Computed values

formula; symmetry; functional; result; observed
rhombohedral LuBi3O6; R-3; r2SCAN; "highest vibration at Γ, without the longitudinal shift 656 cm⁻¹; scattering efficiency of the strongest Raman line between 120 and 400 cm⁻¹ 604.2 10⁻⁹ per cm and steradian; share of the strongest Raman line between 120 and 400 cm⁻¹ in the spectrum's area 13 %; scattering efficiency of all the Raman lines between 120 and 400 cm⁻¹, longitudinal ones aside 2356.8 10⁻⁹ per cm and steradian"; -
keatite SiO2; -; r2SCAN; "highest vibration at Γ, without the longitudinal shift 1244 cm⁻¹; share of the strongest infrared line between 770 and 1250 cm⁻¹ in the strength of all 31 %; strength of the strongest infrared line between 770 and 1250 cm⁻¹ 775 km/mol per formula unit; strength per volume of all the infrared lines between 770 and 1250 cm⁻¹ 47.58 km/mol per Å³; strongest infrared line between 770 and 1250 cm⁻¹ 1102 cm⁻¹"; SiO2 (rutile (stishovite), P42/mnm): highest zone-centre phonon 967 cm⁻¹ (Raman scattering)
monoclinic K2Ni3F8; C2/m; r2SCAN+U; "highest vibration at Γ, without the longitudinal shift 442 cm⁻¹; share of the strongest infrared line in the strength of all 20 %; strength of the strongest infrared line 440 km/mol per formula unit; strength per volume of all the infrared lines 11.39 km/mol per Å³; frequency of the strongest infrared line 343 cm⁻¹"; -